At the HSE06+SOC level, electrons in Cu2HfTe3 (C2/m) shows a highest power factor over relaxation time (300 K) of 7.6 ×10¹⁰ W/(m K² s), a highest power factor over relaxation time (600 K) of 19 ×10¹⁰ W/(m K² s) and a highest power factor over relaxation time (900 K) of 28 ×10¹⁰ W/(m K² s). According to r2SCAN, HfGeO4 (I41/a) has a volume of 10 Å³/atom. Experimentally, it has a volume of 10.34 Å³/atom (diffraction). At the r2SCAN level, Ni3Pd7 (C2/m, no. 12) shows a volume of 14 Å³/atom. At the r2SCAN+rVV10 level, Fm-3m HfO2(111) on monolayer WS2 (remark: this method missed its lab check) shows a static permittivity of the film's bulk crystal along the normal of 31.9 and an electronic permittivity of the film's bulk crystal along the normal of 4.93. At the r2SCAN level, PbSn2Te3 (Immm, no. 71) (remark: without LO-TO splitting) shows a highest zone-center phonon frequency of 108 cm-1. According to r2SCAN+U, YNiPuO6 (P-31c, no. 163) has an energy above hull of 70 meV/atom, a density of 6.92 g/cm³ and a formation energy with spin-orbit coupling of -2.691 eV/atom. According to r2SCAN, Pd2Pt3B2 (C2/m, no. 12) has a mean Bader charge (Pd) of 0.02 e, a mean Bader charge (Pt) of -0.30 e and a mean Bader charge (B) of 0.43 e. According to r2SCAN+SOC, BeCdSn2P4 (I-4, no. 82) has a undoped Seebeck coefficient (a, 600 K) of -296 μV/K, a undoped Seebeck coefficient (a, 900 K) of -177 μV/K, a undoped Seebeck coefficient (c, 600 K) of 78 μV/K and a undoped Seebeck coefficient (c, 900 K) of 215 μV/K. According to r2SCAN+U, SrCeInCl6 (P-31c) has an energy above hull of 61 meV/atom and a density of 2.94 g/cm³. At the r2SCAN level, Fe2Co3Ge (P-3m1, no. 164) shows an interband ε2 (3 eV) of 17 and an interband ε2 (5 eV) of 6.3. According to r2SCAN, Nb2W3Mo2 (R-3m, no. 166) has a phonon-limited resistivity at 300 K of 6 μΩ cm. At the GW (G₀W₀@r2SCAN) level, ScZn3AlO6 (R3m, no. 160) shows a calculated smallest direct gap of 4.146 eV. At the r2SCAN+rVV10 level, Au3Ge2Bi2 (C2/m, no. 12) shows a resistivity times mean free path along worst axis of 21.0 ×10⁻¹⁶ Ω m². According to r2SCAN, Ba2AgAl (P2_1/m, no. 11) has a wavelength (dip in reflectance) of 400 nm and a reflectance (dip in reflectance) of 39 %. At the WC level, Nb2MoO8 (Cmm2) (-3.6% uniaxial strain along [010]) shows an energy relative to the unstrained cell of 17.14 meV/atom and a uniaxial stress, positive in tension of -10.53 GPa. At the r2SCAN level, BaNbRuAs2 (I-4m2, no. 119) shows an electrons per atom (filled shells, Ba 5p) of 6.0, a band centre from the Fermi level (filled shells, Ba 5p) of -14.38 eV, an electrons per atom (filled shells, Nb 4d) of 4.3, a band centre from the Fermi level (filled shells, Nb 4d) of -2.88 eV, an electrons per atom (filled shells, Ru 4d) of 7.4 and a band centre from the Fermi level (filled shells, Ru 4d) of -2.53 eV.